First-principles data

DFT-r2SCAN run on Ca4Au10In3 in Cmce finished: bulk modulus = 82 GPa
DFT-r2SCAN run on W2Ni3Si in Amm2 finished: net μ_spin (SOC) = 0.41 μB per formula unit
mBJ run on Ag3PS4 (silver thiophosphate) in P-43m, +0.5% biaxial strain in the (111) plane finished: computed smallest valence-to-conduction band gap at the same k-point = 1.791 eV; vs experimental value: unstrained Ag3PS4 (Pmn21): band gap 2.43 eV (powder, diffuse reflectance)
DFT-r2SCAN run on (130)-oriented BaRh5P3 surface in Cmcm finished: surface energy per unit area = 1.34 J m⁻²
GW (G0W0 from r2SCAN) run on Hg3ZnS4 in P-43m finished: computed smallest direct gap = 0.93 eV, renormalisation factor Z at the valence-band maximum = 0.70, quasiparticle renormalization factor Z at the CBM = 0.74, computed Eg (with SOC) = 0.90 eV, computed SOC-corrected minimum direct gap = 0.90 eV
r2SCAN+D3(BJ)-ATM run on LaAlB2O6 in R-3 (remark: without LO-TO splitting) finished: top zone-centre optical mode = 1271 1/cm
r2SCAN+rVV10 shifted to the HSE06 gap run on C16H24CdN8O8 in P-1 finished: long-wavelength refractive index = 1.72, optical permittivity ε_opt = 2.96, refractive index at a wavelength of 589 nm = 1.77, static electronic birefringence = 0.428, birefringence value (Δn) at λ = 589 nm = 0.508, Abbe number Vd = 19
r2SCAN+rVV10 run on MgZnSnO4 in Imma finished: heat of formation = -2.19 eV atom⁻¹
DFT-PBEsol run on Mo2Au in I4/mmm, at 5 GPa finished: N(E) within ~0.2 eV of EF = 0.724 states/eV per atom, average vF = 5.582 10⁵ m/s
DFT-r2SCAN run on ScCu4Zn4 in I4/mmm finished: spectral reflectance R(λ) at 450 nm = 58 %, spectral reflectance R(λ) at 550 nm = 66 %, spectral reflectance R(λ) at 633 nm = 70 %, spectral reflectance R(λ) at 650 nm = 69 %
r2SCAN+rVV10 shifted to the HSE06 gap run on PdThTe2 in P3m1 finished: computed optical absorption onset relative to Eg = 0.59 eV, threshold energy for direct absorption of 10 per micrometer = 2.25 eV, direct optical absorption coefficient α at λ = 589 nm = 5.8 per μm, ideal solar cell efficiency η (thickness L = 0.5 μm, direct absorption) = 15.5 %
DFT-r2SCAN run on Y2Rh4Ga3 in Cmce finished: interband part of Im ε(ω) at a photon energy of 3 eV = 13, interband part of Im ε(ω) at a photon energy of 5 eV = 7.5
DFT-r2SCAN run on BaSrGa4 in Immm finished: heat of formation = -0.58 eV atom⁻¹
DFT-r2SCAN run on (001)-oriented GdY15O24 surface in C2, YO3 termination above GdY, from the bulk band edges finished: surface ionisation energy = 4.99 eV
DFT-r2SCAN run on YCu8In3 in R3m finished: maximum ρλ over the transport axes = 28.1 ×10⁻¹⁶ Ω m²
N12 run on Pb4CdSnTe6 in P-3m1 finished: heat of formation = -0.28 eV atom⁻¹